DFT results

Formula	Symmetry	Case	Theory	Remark	Result	experiment
orthorhombic BaAg2Al4	Cmmm, no. 65	-	DFT-r2SCAN	-	Ba 5p electron count per atom (filled states) 6.0; Ba 5p-band center vs. EF (occupied states) -13.51 eV; Ag 4d electron count per atom (filled states) 9.8; Ag 4d-band center vs. EF (occupied states) -5.49 eV; Al 3p electron count per atom (filled states) 2.2; Al 3p-band center vs. EF (occupied states) -3.57 eV	-
CuAu-ordered copper indium disulfide	-	biaxially strained by -1.5% in the (110) plane	DFT-r2SCAN	-	average volume per atom 21 Å³/atom	unstrained CuInS2 (I-42d): volume = 21.22 Å³/atom (diffraction)
monoclinic C7H5Cl2NO	Cc, no. 9	-	r²SCAN+rVV10	-	theoretical energy band gap 3.9 eV	-
La2CuInSe5	Pnma	-	DFT-r2SCAN	-	mean Bader basin volume V_Bader of La 21.5 Å^3; mean Bader basin volume V_Bader of Cu 13.8 Å^3; mean Bader basin volume V_Bader of In 17.1 Å^3; mean Bader basin volume V_Bader of Se 29.4 Å^3	-
Cs5NbO4F2	Amm2	-	r²SCAN+rVV10 shifted to the HSE06 gap	-	optical absorption edge at 1 μm⁻¹ (direct transitions only) 5.81 eV; theoretical absorption onset relative to the band gap 0.61 eV; optical absorption edge at 10 μm⁻¹ (direct transitions only) 6.72 eV; direct absorption coefficient at 589 nm 0.00 per μm; theoretical maximum power conversion efficiency of a 0.5 μm thick solar cell from direct absorption 0.0 %	-
hexagonal Zr6NiSb2	P-62m, no. 189	-	DFT-r2SCAN	-	optical reflectivity R at 450 nm 48 %; optical reflectivity R at 550 nm 52 %; optical reflectivity R at 633 nm 50 %; optical reflectivity R at 650 nm 50 %	-
hexagonal Ho2In	P6_3/mmc, no. 194	neutral In vacancy (V_In), at the In-rich extreme	DFT-r2SCAN	-	formation energy 2.8 eV	-
NbRuSb half-Heusler	-	-	an independent-particle absorption spectrum (r²SCAN, shifted to HSE06's gap)	-	theoretical maximum solar cell efficiency for a film 50 nm thick 4.5 %; theoretical offset of the absorption edge above Eg 1.32 eV	-
ε-diiron carbide	P-31m, no. 162	-	DFT-r2SCAN	-	principal EFG component Vzz at the Fe site -2.05 ×10²¹ V/m²; Fe quadrupolar asymmetry parameter ηQ 0.11	-
monoclinic IrRh5Al6	C2/m, no. 12	substitutional Ga impurity at the Al site (Ga_Al) (next to 2 Ir and 6 Rh), 1/18 substitution	DFT (LDA)	-	density of states within about 0.4 eV of the Fermi energy 0.350 states/eV per atom	-
VTe2	P-6m2	+2% biaxial strain in the (0001) plane, other dimensions held	rVV10	-	largest single-site spin moment (m_max) 1.099 μB; E(ε) − E(0) 7.564 meV/atom; avg. in-plane stress (+ = tension) 1.959 GPa	-
Ca2Pt3CuSn4	P-4m2	-	DFT-r2SCAN	-	optical reflectivity R at 450 nm 47 %; optical reflectivity R at 550 nm 60 %; optical reflectivity R at 633 nm 63 %; optical reflectivity R at 650 nm 63 %	-
orthorhombic ScPd	Cmcm, no. 63	-	DFT-r2SCAN	-	optical reflectivity R at 450 nm 42 %; optical reflectivity R at 550 nm 51 %; optical reflectivity R at 633 nm 55 %; optical reflectivity R at 650 nm 56 %	-
Nb3V	Fm-3m	-	DFT-r2SCAN	-	CIELAB lightness L* 81; CIELAB red-green coordinate a* 0.00; CIE b* 1; CIELAB chroma C* 1	-
trigonal MnPtRhO6	P-31c, no. 163	-	DFT-HSE06	-	theoretical lowest direct bandgap 0.47 eV	-
orthorhombic Ba2TiSe3S	Immm, no. 71	n-type carriers	r²SCAN + SOC	The undoped crystal's own electrons and holes change the coefficient by 10 μV/K or more up to 10¹⁹ per cm³ at 300 K, up to 10²⁰ at 600 K and up to 10²⁰ at 900 K, and the second set's often at heavier doping and lower temperature too. Those values hang on the gap, and on giving electrons and holes the same relaxation time. r2SCAN usually makes a gap too narrow. HSE06 gives these bands a gap of 0.36 eV	maximum power factor divided by relaxation time at 300 K 3.5 ×10¹⁰ W/(m K² s); maximum power factor divided by relaxation time at 600 K 5.4 ×10¹⁰ W/(m K² s); maximum power factor divided by relaxation time at 900 K 6.9 ×10¹⁰ W/(m K² s)	-
monoclinic NpSnBr5	P2_1/m, no. 11	-	r²SCAN+rVV10	-	nearest-neighbour Np–Br distance 2.84 angstrom; nearest-neighbour Sn–Br distance 2.84 angstrom	-
Im-3m Mo(110) on C2/c LiTa3O8(110), fit 2	-	-	r²SCAN+rVV10 with HSE06 band edges	this method failed a lab check: a barrier's change between two metals on one substrate	n-type Schottky barrier 0.805 eV; p-type Schottky barrier 4.10 eV	-
monoclinic Li2MgHfSe4	P2/m, no. 10	-	r²SCAN shifted to the HSE06 gap	-	theoretical absorption onset relative to the band gap 0.08 eV; optical absorption edge at 10 μm⁻¹ (direct transitions only) 3.08 eV; direct absorption coefficient at 589 nm 3.0 per μm; theoretical maximum power conversion efficiency of a 0.5 μm thick solar cell from direct absorption 26.6 %	-
SrY2Se3	Immm	-	r²SCAN+rVV10	-	elastic constant C44 25.0 GPa; elastic constant C55 83.2 GPa; elastic constant C66 25.3 GPa	-
MnPtAsO6	C2/c	at 600 K	r²SCAN+U	-	median mean free path Λ of thermal energy carriers 20 nm; median vg of heat-carrying phonons 3.2 km s⁻¹; median heat-carrier lifetime 5.9 ps	-
tetragonal CdZnSe2	P-4m2, no. 115	Cd vacancy (V_Cd), Δμ at the growth limit of lowest defect ΔHf	r²SCAN+rVV10 with HSE06 band edges	further charges may be stable	defect formation energy E^f for a mid-gap Fermi level 1.44 eV	-
trigonal Sc2CI2	P-3m1, no. 164	-	r²SCAN+rVV10 shifted to the HSE06 gap	-	theoretical absorption onset relative to the band gap 1.23 eV; optical absorption edge at 10 μm⁻¹ (direct transitions only) 1.97 eV; direct absorption coefficient at 589 nm 21 per μm; theoretical maximum power conversion efficiency of a 0.5 μm thick solar cell from direct absorption 6.0 %	-
triclinic bis(thiourea) cadmium thiocyanate	P-1, no. 2	n-type carriers	r²SCAN + SOC	-	S (600 K, doping 1e+18 cm⁻³) -735 μV K⁻¹; S (600 K, doping 1e+19 cm⁻³) -537 μV K⁻¹; S (600 K, doping 1e+20 cm⁻³) -340 μV K⁻¹; S (600 K, doping 1e+21 cm⁻³) -147 μV K⁻¹	-